First-principles data

We ran r2SCAN+rVV10 on a self-trapped hole in CaBr2·6H2O (P321) and found that its self-trapping energy EST is 0.91 eV, its level position above the VBM is 2.58 eV, its energy cost of the lattice distortion is 1.67 eV and its hopping energy barrier E_hop is 0.13 eV.

We ran the RPA on the rivals' mixture (on r2SCAN's orbitals) on Sc₂GeSe (I4₁/amd) and found that its energy above the mixture of competing phases (RPA) is 8 meV/atom.

When Rb₃MgBr₅ (I4/mcm) is calculated with r2SCAN+rVV10, the electric field gradient (EFG) Vzz at magnesium nuclei is -0.41 ×10²¹ V/m², the η of the EFG at Mg is 0.00, the magnitude of the Mg quadrupole coupling constant is 1.97 MHz and the highest Mg NQR frequency is 0.591 MHz.

We ran r2SCAN on LaCuPO (P4/nmm) and found that its G is 49.1 GPa, its modulus of elasticity is 125 GPa, its Poisson coefficient is 0.27, its theoretical density is 6.06 g/cc, its inverse volume compressibility is 89.2 GPa and its universal anisotropic index is 0.49.

When C15 NbCr₂ (Fd3̄m) is calculated with HSEsol, the volume is 13.2 Å^3/atom. In experiments on it, the volume is 14.13 Å³/atom (diffraction).

When positive charge carriers (holes) in Ba₃Sb₂P (P6̄2m) is calculated with HSE06 + spin-orbit coupling, the 900 K Seebeck coefficient when doped to 1e+18 carriers per cubic centimeter is -238 uV/K, the 900 K Seebeck coefficient when doped to 1e+19 carriers per cubic centimeter is 290 uV/K, the 900 K Seebeck coefficient when doped to 1e+20 carriers per cubic centimeter is 206 uV/K and the 900 K Seebeck coefficient when doped to 1e+21 carriers per cubic centimeter is 67 uV/K.

When C₅H₉DyN₂O₈ (C222₁) is calculated with r2SCAN+rVV10 shifted to the HSE06 gap, the a-axis refractive index at 589 nm is 1.61, the refractive index along the b axis at 589 nm is 1.63 and the n (E ∥ c, λ = 589 nm) is 1.57.

We ran r2SCAN on CaPt4Sn12 (Im-3) and found that its compression modulus is 84 GPa.

We ran r2SCAN on HgZnS₂ (Pna2₁) and found that its lowest zone-centre optic mode frequency (negative when imaginary) is 29.53 1/cm.

When CaCoRuP2 (I-4m2) is calculated with r2SCAN, the average net Bader charge per Ca atom is 1.44 e, the average net Bader charge per Co atom is 0.11 e, the average net Bader charge per Ru atom is -0.21 e and the average net Bader charge per P atom is -0.67 e.

We ran r2SCAN on Sc₄Ni₃Al₁₆ (P4/mmm) and found that its Sc-3d N(EF) per eV per Sc atom is 0.46, its Ni-3d N(EF) per eV per Ni atom is 0.21 and its Al-3p N(EF) per eV per Al atom is 0.13.

We ran r2SCAN+rVV10 on Ta11Pd20Hg8 (Pmmn) and found that its formation energy per atom is -0.34 eV atom⁻¹.